First-principles data

We ran DFT-r2SCAN on palladium(IV) fluoride [I4/mmm] and found that its maximum local magnetic moment is 0.40 μB, its μ_0M_s is 0.16 T, its spin polarization ratio at the Fermi energy (absolute value) is 82 % and its energy of the lowest non-ferromagnetic order relative to the ferromagnetic state is 18 meV per magnetic atom. When NaCrV2O6 [C2/c] is calculated with DFT-PBE, the maximum local magnetic moment is 2.20 μB, the μ_0M_s is 0.10 T and the spin polarization ratio at the Fermi energy (absolute value) is 100 %. We ran r2SCAN+U on Na<sub>3</sub>Mn<sub>2</sub>O<sub>5</sub> [P-1] and found that its maximum local magnetic moment is 3.30 μB, its μ_0M_s is 0.00 T and its energy of the lowest non-ferromagnetic order relative to the ferromagnetic state is -6.3 meV per magnetic atom. When KFe<sub>2</sub>As<sub>2</sub> [I4/mmm] is calculated with r2SCAN+rVV10, the maximum local magnetic moment is 2.82 μB, the μ_0M_s is 0.00 T, the spin polarization ratio at the Fermi energy (absolute value) is 0.0 % and the energy of the lowest non-ferromagnetic order relative to the ferromagnetic state is -252 meV per magnetic atom. We ran r2SCAN+U on Li2MnTeO6 [P-31c] and found that its maximum local magnetic moment is 2.58 μB, its μ_0M_s is 0.00 T and its energy of the lowest non-ferromagnetic order relative to the ferromagnetic state is -3 meV per magnetic atom. When MnPtAs [P4/nmm] is calculated with DFT-PBE, the maximum local magnetic moment is 3.69 μB, the μ_0M_s is 0.93 T, the spin polarization ratio at the Fermi energy (absolute value) is 34 % and the energy of the lowest non-ferromagnetic order relative to the ferromagnetic state is 31 meV per magnetic atom. We ran r2SCAN+U on Sr<sub>2</sub>La<sub>4</sub>Ni<sub>3</sub>O<sub>11</sub> [Immm] and found that its maximum local magnetic moment is 1.55 μB, its μ_0M_s is 0.00 T and its energy of the lowest non-ferromagnetic order relative to the ferromagnetic state is -119 meV per magnetic atom. When Ca<sub>5</sub>Sn<sub>3</sub> [I4/mcm] is calculated with DFT-r2SCAN, the maximum local magnetic moment is 0.11 μB, the μ_0M_s is 0.03 T, the spin polarization ratio at the Fermi energy (absolute value) is 34 % and the energy of the lowest non-ferromagnetic order relative to the ferromagnetic state is 3 meV per magnetic atom. When Sr<sub>8</sub>Ni<sub>8</sub>O<sub>23</sub> [P6<sub>3</sub>/mmc] is calculated with r2SCAN+U, the maximum local magnetic moment is 1.69 μB, the μ_0M_s is 0.00 T and the energy of the lowest non-ferromagnetic order relative to the ferromagnetic state is -1 meV per magnetic atom. We ran r2SCAN+U on NaMnSbO<sub>3</sub> [P-1] and found that its maximum local magnetic moment is 4.03 μB and its energy of the lowest non-ferromagnetic order relative to the ferromagnetic state is -4 meV per magnetic atom. When NaTc2Te2I [Imm2] is calculated with r2SCAN+rVV10, the maximum local magnetic moment is 3.06 μB, the μ_0M_s is 0.00 T and the energy of the lowest non-ferromagnetic order relative to the ferromagnetic state is -431 meV per magnetic atom. We ran r2SCAN+U on CrMoF<sub>6</sub> [P2<sub>1</sub>/c] and found that its maximum local magnetic moment is 2.39 μB, its μ_0M_s is 0.00 T and its energy of the lowest non-ferromagnetic order relative to the ferromagnetic state is -8 meV per magnetic atom. When MnCoIrSi [P2<sub>1</sub>/m] is calculated with DFT-r2SCAN, the maximum local magnetic moment is 3.47 μB, the μ_0M_s is 1.18 T, the spin polarization ratio at the Fermi energy (absolute value) is 87 % and the energy of the lowest non-ferromagnetic order relative to the ferromagnetic state is 55 meV per magnetic atom. When MgCo<sub>2</sub>Cl<sub>6</sub> [Pnnm] is calculated with r2SCAN+U+rVV10, the maximum local magnetic moment is 2.67 μB, the μ_0M_s is 0.00 T and the energy of the lowest non-ferromagnetic order relative to the ferromagnetic state is -15 meV per magnetic atom. When FeI2 [P42/nmc] is calculated with r2SCAN+rVV10, the maximum local magnetic moment is 3.39 μB, the μ_0M_s is 0.00 T and the energy of the lowest non-ferromagnetic order relative to the ferromagnetic state is -39 meV per magnetic atom. In the lab, FeI2 (P-3m1) shows an ordered moment of 3.7 μB (for Fe). When Gd<sub>3</sub>Au<sub>4</sub>Cd [Im-3m] is calculated with DFT-r2SCAN, the maximum local magnetic moment is 7.16 μB, the μ_0M_s is 0.48 T, the spin polarization ratio at the Fermi energy (absolute value) is 5 % and the energy of the lowest non-ferromagnetic order relative to the ferromagnetic state is -4.9 meV per magnetic atom. When WCoIr<sub>2</sub> [Cmcm] is calculated with DFT-r2SCAN, the maximum local magnetic moment is 1.57 μB, the μ_0M_s is 0.00 T, the spin polarization ratio at the Fermi energy (absolute value) is 0.0 % and the energy of the lowest non-ferromagnetic order relative to the ferromagnetic state is -48 meV per magnetic atom. We ran r2SCAN+U on CoIn2CrO6 [P21/c] and found that its maximum local magnetic moment is 2.43 μB, its μ_0M_s is 0.34 T and its energy of the lowest non-ferromagnetic order relative to the ferromagnetic state is 15 meV per magnetic atom. When MnThTa<sub>2</sub>O<sub>6</sub> [Imm2] is calculated with r2SCAN+U, the maximum local magnetic moment is 4.07 μB, the μ_0M_s is 0.00 T and the energy of the lowest non-ferromagnetic order relative to the ferromagnetic state is -17 meV per magnetic atom. When CoMnIn<sub>2</sub>O<sub>6</sub> [R3] is calculated with r2SCAN+U, the maximum local magnetic moment is 2.79 μB, the μ_0M_s is 0.63 T and the energy of the lowest non-ferromagnetic order relative to the ferromagnetic state is 6 meV per magnetic atom. We ran DFT-r2SCAN on HfCuAl [Cmcm] and found that its maximum local magnetic moment is 0.38 μB, its μ_0M_s is 0.00 T, its spin polarization ratio at the Fermi energy (absolute value) is 0.0 % and its energy of the lowest non-ferromagnetic order relative to the ferromagnetic state is -3 meV per magnetic atom. When LiNi<sub>3</sub> [Imm2] is calculated with DFT-r2SCAN, the maximum local magnetic moment is 0.65 μB, the μ_0M_s is 0.46 T, the spin polarization ratio at the Fermi energy (absolute value) is 55 % and the energy of the lowest non-ferromagnetic order relative to the ferromagnetic state is 40 meV per magnetic atom. We ran r2SCAN+rVV10 on YThBi [P4/nmm] (remark: the magnetic order is undecided) and found that its maximum local magnetic moment is 0.26 μB, its μ_0M_s is 0.00 T, its spin polarization ratio at the Fermi energy (absolute value) is 0.0 % and its energy of the lowest non-ferromagnetic order relative to the ferromagnetic state is -2 meV per magnetic atom. We ran DFT-r2SCAN on NdMnPO [P4/nmm] (remark: 4f moments left out) and found that its maximum local magnetic moment is 3.67 μB, its μ_0M_s is 0.00 T and its energy of the lowest non-ferromagnetic order relative to the ferromagnetic state is -511 meV per magnetic atom.